How well do first-principles methods describe CeMoO4Cl (Pc)?

### Volume
| source | value | notes |
|---|---|---|
| RPBE | 17.03 Å³/atom | calculated |
| HSE06 | 15.89 Å³/atom | calculated |
| PBEsol | 14.98 Å³/atom | calculated |
| BLYP | 16.97 Å³/atom | calculated |
| revPBE | 16.78 Å³/atom | calculated |
| vdW-DF-cx | 15.06 Å³/atom | calculated |
| LDA | 14.44 Å³/atom | calculated |
| PBE0 | 15.87 Å³/atom | calculated |
| PBE | 16.02 Å³/atom | calculated |
| PBE+D3 | 15.39 Å³/atom | calculated |
| B3LYP | 16.53 Å³/atom | calculated |
| AM05 | 15.21 Å³/atom | calculated |
| r²SCAN | 15.75 Å³/atom | calculated |
| optB88-vdW | 15.59 Å³/atom | calculated |
| lab | 15.71 Å³/atom | 297 K, diffraction |